Calculated properties

When ordered In$_{0.25}$Al$_{0.75}$N [P3m1] is calculated with r2SCAN (remark: without LO-TO splitting), the highest optical phonon frequency at Γ is 836 cm⁻¹.
We ran r2SCAN on cadmium zinc sulfide (Cd$_{2}$ZnS$_{3}$) [P3m1] (remark: without LO-TO splitting) and found that its highest optical phonon frequency at Γ is 327 cm⁻¹.
When SiBiTe$_{3}$ [R$\bar{3}$] is calculated with rVV10 (remark: without LO-TO splitting), the highest optical phonon frequency at Γ is 463 cm⁻¹.
We ran LDA on scandium niobium oxide (Sc$_{3}$NbO) [Pm$\bar{3}$m] (remark: without LO-TO splitting) and found that its highest optical phonon frequency at Γ is 443 cm⁻¹.
When ordered LaRuGe$_{0.5}$Si$_{0.5}$ [P4mm] is calculated with PBEsol (remark: without LO-TO splitting), the highest optical phonon frequency at Γ is 348 cm⁻¹.
We ran r2SCAN on intermetallic MoMnFeAl [P4mm] (remark: without LO-TO splitting) and found that its highest optical phonon frequency at Γ is 390 cm⁻¹.
We ran PBEsol on L12 TiIr$_{3}$ (at p = 10 GPa) (remark: without LO-TO splitting) and found that its highest optical phonon frequency at Γ is 236 cm⁻¹.
We ran r2SCAN on hafnium cobalt silicide (HfCo$_{2}$Si$_{2}$) [I4/mmm] (remark: without LO-TO splitting) and found that its highest optical phonon frequency at Γ is 534 cm⁻¹.
When aluminum bismuth antimonide (Al$_{2}$BiSb) [I$\bar{4}$2d] is calculated with r2SCAN+rVV10 (remark: without LO-TO splitting), the highest optical phonon frequency at Γ is 335 cm⁻¹.
We ran PBEsol on TiIrRhIn [I-4m2] (remark: without LO-TO splitting) and found that its highest optical phonon frequency at Γ is 241 cm⁻¹.
When ordered Lu$_{2}$TiMg$_{0.5}$Zn$_{0.5}$N [I4/mmm] (in the Sc$_{4}$Ti$_{2}$MgZnN$_{2}$ lattice) is calculated with MACE-MPA-0 (machine-learned potential) (remark: without LO-TO splitting), the highest optical phonon frequency at Γ is 547 cm⁻¹.
When Cs2TlTaSe4 [I-42m] is calculated with r2SCAN (remark: without LO-TO splitting), the highest optical phonon frequency at Γ is 274 cm⁻¹.
When barium bismuth fluoride (Ba$_{3}$Bi$_{2}$F$_{12}$) [P1] is calculated with r2SCAN (remark: has imaginary modes; without LO-TO splitting), the highest optical phonon frequency at Γ is 485 cm⁻¹.
When intermetallic LiPd$_{2}$Cu$_{9}$ [P$\bar{3}$m1] is calculated with PBEsol (remark: without LO-TO splitting), the highest optical phonon frequency at Γ is 414 cm⁻¹.
We ran HISS on hP12-WB$_{2}$ (remark: without LO-TO splitting) and found that its highest optical phonon frequency at Γ is 947 cm⁻¹.
When zinc tantalum nitride (Zn$_{2}$TaN$_{3}$) [Cmc2$_{1}$] is calculated with r2SCAN (remark: without LO-TO splitting), the highest optical phonon frequency at Γ is 845 cm⁻¹.
When Pb7SnSe8 [Fm-3m] is calculated with r2SCAN (remark: without LO-TO splitting), the highest optical phonon frequency at Γ is 146 cm⁻¹.
We ran r2SCAN+rVV10 on rhombohedral Sb2Te3 [R-3m] (remark: without LO-TO splitting) and found that its highest optical phonon frequency at Γ is 173 cm⁻¹. When it is measured, the highest zone-centre phonon is 165 cm⁻¹ (rhombohedral, Raman spectroscopy).
When barium bismuth oxide (BaBi$_{2}$O$_{4}$) [C2/m] is calculated with r2SCAN+rVV10 (remark: without LO-TO splitting), the highest optical phonon frequency at Γ is 662 cm⁻¹.
We ran PBEsol on Ti6Cd2Cu [Fmmm] (+2.25% uniaxial strain along [010]) (remark: without LO-TO splitting) and found that its highest optical phonon frequency at Γ is 278 cm⁻¹.
When intermetallic Ta$_{3}$Mo$_{5}$ [Imm2] is calculated with EAM (force field) (remark: without LO-TO splitting), the highest optical phonon frequency at Γ is 250 cm⁻¹.
We ran MACE-MPA-0+D3(BJ) (machine-learned potential) on Cs2Zn3Zr2S8 [P-1] (remark: without LO-TO splitting) and found that its highest optical phonon frequency at Γ is 367 cm⁻¹.
We ran LDA on rhombohedral PtHgF6 [No. 148] (remark: without LO-TO splitting) and found that its highest optical phonon frequency at Γ is 596 cm⁻¹.
We ran PET-OMat-S (machine-learned potential) on scandium zirconium magnesium nitride (ScZr$_{2}$MgN) [P4/mmm] (remark: without LO-TO splitting) and found that its highest optical phonon frequency at Γ is 508 cm⁻¹.